## orthorhombic CoGaS in Pmn21, same cell size and shape as IrGaS
HSE06 results
remark: doubtful
calculated band-gap energy: 0.32 eV

## BaSrB2O5 in P21/c
HSE06 results
calculated band-gap energy: 6.04 eV

## AgCo2Sn4 in R-3m
LDA results
calculated band-gap energy: 0.00 eV

## VMo3N4 in P-6m2, +3.6% shear strain between [0001] and [1-100]
r2SCAN results
calculated band-gap energy: 0.00 eV

## face-centered cubic zirconium(110) surface, 11.0 Å thick film
r2SCAN results
calculated band-gap energy: 0.00 eV
observed: bulk Zr (hexagonal, P63/mmc): band gap 0 eV (a metal, no gap)

## Mg2ZnTe3 in Cc
r2SCAN+rVV10 results
calculated band-gap energy: 2.58 eV

## HAsO2 in Pna21
HSE06 results
calculated band-gap energy: 5.06 eV

## monoclinic Li2In2GeSe6 in Cc
HSE06 results
calculated band-gap energy: 2.16 eV
observed: band gap 2.3 eV (powder)

## hexagonal U2Co3Si in P63/mmc, +3.6% (0001) biaxial strain
HSEsol results
calculated band-gap energy: 0.00 eV

## tetragonal Nd2WC2 in P42/mnm
r2SCAN results
remark: 4f levels left out
calculated band-gap energy: 0.00 eV

## monoclinic ordered CsK1.5Na0.5H2Cl in C2
HSE06 results
calculated band-gap energy: 3.36 eV

## monoclinic C5H6N4OS in C2/c
HSE06 results
calculated band-gap energy: 3.32 eV

## tetragonal LaEuPo2 in P4/mmm
PBEsol+SOC results
calculated band-gap energy: 0.00 eV

## rhombohedral LaAgMgSe3 in R3m
r2SCAN+rVV10 results
calculated band-gap energy: 2.18 eV

## monoclinic CsAlP2SeS6 in C2
HSE06 results
calculated band-gap energy: 3.54 eV

## LaLu2TaO7 in Cmcm
HSE06 results
calculated band-gap energy: 5.12 eV